Zn4Cr3P8O28Se (P1) by r2SCAN+U -> ρ 3.88 g/cc, signed distance to the hull of all other phases (positive above) 122 meV per atom
VFe2Pt8 (C2/m) by r²SCAN -> electric field gradient Vzz at V 1.97 ×10²¹ V/m², electric field gradient asymmetry η at the vanadium nucleus 0.47, abs(CQ) for V 2.48 MHz, highest V NQR frequency 0.519 MHz, electric field gradient Vzz at Fe -0.60 ×10²¹ V/m²
Au2PdInSb (P3m1) by PBEsol -> wavenumber of the lowest-lying optical phonon at the Brillouin zone centre (negative if imaginary) 73.04 cm-1
Tl4HfTe4 (R-3) by r2SCAN+rVV10 -> E_above_hull 0.0 meV per atom, cohesive energy per atom 3.47 eV atom⁻¹, ρ 8.53 g/cc, formation energy E_f calculated with spin–orbit coupling (SOC) -0.515 eV atom⁻¹
HfZrO4 (Pc), (Ta_Hf + La_Hf) complex, alloy in an ordered configuration by r²SCAN (remark: some electrons of La_Hf–Ta_Hf(-3) may be the host's own; some electrons of La_Hf–Ta_Hf(-4) may be the host's own) -> trap level Et − Ev (3-/4-) 4.43 eV
SrNb4O11 (P6322), hole transport by HSE06 with spin–orbit coupling -> thermopower at room temperature for a doping level of 1e+18 cm⁻³ 614 μV K⁻¹, thermopower at room temperature for a doping level of 1e+19 cm⁻³ 418 μV K⁻¹, thermopower at room temperature for a doping level of 1e+20 cm⁻³ 245 μV K⁻¹, thermopower at room temperature for a doping level of 1e+21 cm⁻³ 136 μV K⁻¹
AgZnGaTe3 (Cm) by r2SCAN+rVV10 -> slope of Eg versus pressure 63.2 meV/GPa, computed hydrostatic deformation potential of the gap (dE_g/dlnV) -3.15 eV, computed logarithmic volume derivative of the minimum direct bandgap -3.07 eV, bulk modulus −V(∂P/∂V) 49.8 GPa
LaBN2 (R-3m), biaxially strained by -2.25% in the (10-10) plane by r²SCAN (remark: without LO-TO splitting) -> maximum zone-center phonon frequency (no LO-TO splitting) 1738 cm-1
PbCe4S8 (C2/m) by r2SCAN+rVV10 -> computed Eg (with SOC) 0.00 eV
LaGeBO5 (P31) by r2SCAN, at 300 K with vibrations -> equilibrium volume at room temperature (r2SCAN + phonons) 12.30 A^3/atom; vs measured: volume 12.23 Å³/atom (diffraction)
Pd6GeAs2 (P-62m) by r²SCAN -> incompressibility 160 GPa
ZnAl2GeN4 (I-42m) by HSE06 -> formation energy -0.9 eV atom⁻¹
SrZn2AlGe (Imm2) by r²SCAN -> interband imaginary permittivity ε″ at 3 eV 18, interband imaginary permittivity ε″ at 5 eV 6.4
ZnMnTa2O8 (C2) by r2SCAN+U -> E_above_hull 70 meV per atom, ρ 7.75 g/cc, formation energy E_f calculated with spin–orbit coupling (SOC) -2.558 eV atom⁻¹
MoGeSi (I4mm) by MACE-MPA-0 (machine-learned potential) -> wavenumber of the lowest-lying optical phonon at the Brillouin zone centre (negative if imaginary) 177.6 cm-1
MnNi6Ir (P4/mmm) by r²SCAN -> abs(m_spin) on Mn (SOC) 3.70 μB, abs(m_spin) on Ni (SOC) 0.88 μB, abs(m_spin) on Ir (SOC) 0.99 μB, net μ_spin (SOC) 9.69 μB per formula unit
(GaxRh1−x)2Se3 (x = 0.875) (Cc), random solid solution by r²SCAN -> site-averaged size of the atomic-sphere spin moment on rhodium 0.31 μB
RbCr3O5 (C2/m) by r2SCAN+U -> E_above_hull 0.0 meV per atom, ρ 5.06 g/cc
Cs2AuPS4 (Pbcm) by r2SCAN+rVV10 -> shear modulus μ 6.7 GPa, Young's modulus (Y) 17.9 GPa, Poisson ratio (ν) 0.34, ρ 4.27 g/cc, bulk modulus −V(∂P/∂V) 17.8 GPa, universal anisotropy index (5G_V/GR + KV/KR − 6) 4.6
Tb2Fe2Si2C (C2/m) by r²SCAN -> C46 5.3 GPa
Ta5Nb5Mn2 (Pmm2), ordered, space group Pmm2, 34% unlike pairs by optB88-vdW -> DOS within ~0.4 eV of EF 1.031 states/eV per atom
MgAgBi (P4/nmm) by WC -> wavenumber of the lowest-lying optical phonon at the Brillouin zone centre (negative if imaginary) 42.40 cm-1
Ca2MgBiN (P4/mmm), hole transport by HSE06 with spin–orbit coupling -> thermopower at room temperature for a doping level of 1e+18 cm⁻³ 24 μV K⁻¹, thermopower at room temperature for a doping level of 1e+19 cm⁻³ 34 μV K⁻¹, thermopower at room temperature for a doping level of 1e+20 cm⁻³ 38 μV K⁻¹, thermopower at room temperature for a doping level of 1e+21 cm⁻³ 18 μV K⁻¹
orthorhombic ZnSiN2 (Pna21), Cr on Zn's site, in the growth that favours it most by r2SCAN with HSE06 band edges (remark: further charges may be stable) -> defect formation energy with EF halfway between the VBM and CBM 1.27 eV
Ga2AlTe3 (C2/m) by r2SCAN+rVV10 -> hole DOS effective mass 1.1 mₑ, effective DOS Nv (T = 300 K) 2.7e+19 cm^-3, splitting of the top two valence bands 0.13 eV
Sc3Fe2Co7 (R-3m) by r²SCAN -> volume per atom 14 A^3/atom
chalcopyrite MgSiAs2, biaxially strained by -3% in the (110) plane by r²SCAN -> computed band gap 1.3 eV; vs measured: unstrained MgSiAs2 (I-42d): band gap 1.83 eV
cubic PtP2(100) covered by tetragonal SmSF(001) by r2SCAN+rVV10 -> work of separation 1.77 J m⁻², minimum atom–atom distance between film and substrate 2.56 Å, interface dipole Δ -0.86 eV
CsMoF5 (C2/c) by r2SCAN+U shifted to the HSE06 gap -> RI at 589 nm (along c) 1.53, refractive index n along [010] at λ = 589 nm 1.59, refractive index along the a axis at 589 nm 1.59
SbSCl9 (R-3m) by r2SCAN+rVV10 -> E_above_hull 0.0 meV per atom, cohesive energy per atom 2.30 eV atom⁻¹, ρ 2.71 g/cc, formation energy E_f calculated with spin–orbit coupling (SOC) -0.692 eV atom⁻¹
ScPt2Sn (P63/mmc) by PET-OMat-S (machine-learned potential) -> wavenumber of the lowest-lying optical phonon at the Brillouin zone centre (negative if imaginary) 45.32 cm-1
hexagonal Mg(0001) covered by cubic ScPd3(111), coincidence cell 2 by r2SCAN+rVV10 -> work of separation 2.70 J m⁻², minimum atom–atom distance between film and substrate 2.49 Å, work function difference (ScPd3 minus Mg) 0.691 eV